Calculated properties

At the r2SCAN, quasi-harmonic to first order, at constant pressure, with the electrons' part, if any level, SrCu$_2$S$_2$ (I4/mmm) shows a heat capacity at constant pressure at 300 K by r2SCAN of 125.5 J/(mol K). According to r2SCAN+D4, quasi-harmonic to first order, at constant pressure, Al2BiTe2 (P-3m1, No. 164) has a heat capacity at constant pressure at 300 K by r2SCAN of 117.0 J/(mol K). At the r2SCAN, quasi-harmonic to first order, at constant pressure level, LaBN$_2$ (R$\bar{3}$m) shows a heat capacity at constant pressure at 300 K by r2SCAN of 71.2 J/(mol K). According to r2SCAN, quasi-harmonic to first order, at constant pressure, with the electrons' part, if any, O3-NaScO$_2$ (R$\bar{3}$m) has a heat capacity at constant pressure at 300 K by r2SCAN of 81.6 J/(mol K). Measurements on AlTaO4 (C2/m) find a heat capacity of 97.08 J/(mol K) (polycrystal, 273 K, DSC). According to r2SCAN, quasi-harmonic to first order, at constant pressure, AlTaO$_4$ (C2/m) has a heat capacity at constant pressure at 300 K by r2SCAN of 105.6 J/(mol K). At the r2SCAN, quasi-harmonic to first order, at constant pressure, with the electrons' part, if any level, Yb2BeSi2O7 (P-421m) shows a heat capacity at constant pressure at 300 K by r2SCAN of 205 J/(mol K). According to r2SCAN, quasi-harmonic to first order, at constant pressure, matlockite-type SrBrF has a heat capacity at constant pressure at 300 K by r2SCAN of 72.9 J/(mol K). At the r2SCAN, quasi-harmonic to first order, at constant pressure, with the electrons' part, if any level, BaTb2O4 (Pnma) shows a heat capacity at constant pressure at 300 K by r2SCAN of 151.9 J/(mol K). Experimentally, ThS2 (PbCl2 type, Pnma) has a heat capacity of 16.8 cal/(mol K) (298 K, sample composition ThS1.974). According to r2SCAN, quasi-harmonic to first order, at constant pressure, ThS$_2$ (Fm$\bar{3}$m) has a heat capacity at constant pressure at 300 K by r2SCAN of 70.5 J/(mol K). At the r2SCAN, quasi-harmonic to first order, at constant pressure level, Lu2Si2O7 (C2/m) shows a heat capacity at constant pressure at 300 K by r2SCAN of 188 J/(mol K). At the r2SCAN, quasi-harmonic to first order, at constant pressure level, Os2TiAl (Fm-3m) shows a heat capacity at constant pressure at 300 K by r2SCAN of 92.8 J/(mol K). According to r2SCAN, quasi-harmonic to first order, at constant pressure, with the electrons' part, if any, NaLaS$_2$ (Fd$\bar{3}$m) has a heat capacity at constant pressure at 300 K by r2SCAN of 96.8 J/(mol K).